At the DFT-PBE level, a (10-10) film of MgTe (about 7 Å thick) shows a theoretical smallest direct gap of 1.882 eV. According to GW (G0W0@PBE), fluorite CdF2 in Fm-3m (at 8 GPa) has a theoretical smallest direct gap of 6.381 eV. In the lab, CdF2 (Fm-3m) at ambient pressure shows a smallest direct gap of 8.4 eV.